Task: estimate the r²SCAN result for A15 AuZr3.
Answer: frequency of the highest phonon mode 234 cm-1, average phonon frequency ⟨ω⟩ 129 cm-1, Debye temp. (from avg. phonon frequency) 247 K, widest gap in the phonon density of states 0 cm-1, zero-point energy correction 24.0 meV/atom and specific heat at constant volume at 298 K 0.205 J/g·K

Q: What does r2SCAN+rVV10 give for Ca3Sr3As4P2 (P-62m)?
A: The frequency of the highest phonon mode is 361 cm-1, the average phonon frequency ⟨ω⟩ is 158 cm-1, the Debye temp. (from avg. phonon frequency) is 303 K, the widest gap in the phonon density of states is 90 cm-1, the zero-point energy correction is 29.4 meV/atom and the specific heat at constant volume at 298 K is 0.380 J/g·K.

Task: estimate the r2SCAN+U result for MnMgP4O12 (C2/c).
Answer: frequency of the highest phonon mode 1377 cm-1, highest Γ-point LO phonon wavenumber 1367 cm-1, average phonon frequency ⟨ω⟩ 525 cm-1, Debye temp. (from avg. phonon frequency) 1007 K, widest gap in the phonon density of states 105 cm-1 and zero-point energy correction 97.6 meV/atom

Q: What does r²SCAN give for Sr7Sn(BO3)6 (R-3)?
A: The frequency of the highest phonon mode is 1375 cm-1, the highest Γ-point LO phonon wavenumber is 1375 cm-1, the average phonon frequency ⟨ω⟩ is 466 cm-1, the Debye temp. (from avg. phonon frequency) is 893 K, the widest gap in the phonon density of states is 216 cm-1 and the zero-point energy correction is 86.6 meV/atom.

Task: estimate the r²SCAN result for SnHfBa2O6 (Fm-3m).
Answer: frequency of the highest phonon mode 784 cm-1, average phonon frequency ⟨ω⟩ 293 cm-1, Debye temp. (from avg. phonon frequency) 563 K, widest gap in the phonon density of states 91 cm-1, zero-point energy correction 54.6 meV/atom and specific heat at constant volume at 298 K 0.307 J/g·K

Q: What does r²SCAN give for MgSr2BaSi2O8 (P-3m1)?
A: The frequency of the highest phonon mode is 1078 cm-1, the highest Γ-point LO phonon wavenumber is 1078 cm-1, the average phonon frequency ⟨ω⟩ is 390 cm-1, the Debye temp. (from avg. phonon frequency) is 749 K, the widest gap in the phonon density of states is 300 cm-1 and the zero-point energy correction is 72.6 meV/atom.

Q: What does r²SCAN give for MnCu3Se4 (I-42m)?
A: The frequency of the highest phonon mode is 248 cm-1, the average phonon frequency ⟨ω⟩ is 144 cm-1, the Debye temp. (from avg. phonon frequency) is 276 K, the widest gap in the phonon density of states is 30 cm-1, the zero-point energy correction is 26.8 meV/atom and the specific heat at constant volume at 298 K is 0.338 J/g·K.

Q: What does r²SCAN give for Fe2Ba2OS2F2 (I4/mmm)?
A: The frequency of the highest phonon mode is 461 cm-1, the average phonon frequency ⟨ω⟩ is 194 cm-1, the Debye temp. (from avg. phonon frequency) is 372 K, the widest gap in the phonon density of states is 0 cm-1, the zero-point energy correction is 36.1 meV/atom and the specific heat at constant volume at 298 K is 0.408 J/g·K.

Task: estimate the r²SCAN result for B27 HfB.
Answer: frequency of the highest phonon mode 644 cm-1, average phonon frequency ⟨ω⟩ 333 cm-1, Debye temp. (from avg. phonon frequency) 638 K, widest gap in the phonon density of states 227 cm-1, zero-point energy correction 61.9 meV/atom and specific heat at constant volume at 298 K 0.206 J/g·K

Q: What does r²SCAN give for stannite InZn2CuSe4?
A: The frequency of the highest phonon mode is 234 cm-1, the highest Γ-point LO phonon wavenumber is 234 cm-1, the average phonon frequency ⟨ω⟩ is 145 cm-1, the Debye temp. (from avg. phonon frequency) is 278 K, the widest gap in the phonon density of states is 7 cm-1 and the zero-point energy correction is 27.0 meV/atom.
In experiments on InZn2CuSe4 (sphalerite, cation-disordered, F-43m), the Debye temperature is 259 K (ceramic, calorimetric, heat capacity).

Q: What does r²SCAN give for NbLaSr2N4 (Pmn2_1)?
A: The frequency of the highest phonon mode is 781 cm-1, the highest Γ-point LO phonon wavenumber is 772 cm-1, the average phonon frequency ⟨ω⟩ is 300 cm-1, the Debye temp. (from avg. phonon frequency) is 576 K, the widest gap in the phonon density of states is 57 cm-1 and the zero-point energy correction is 55.8 meV/atom.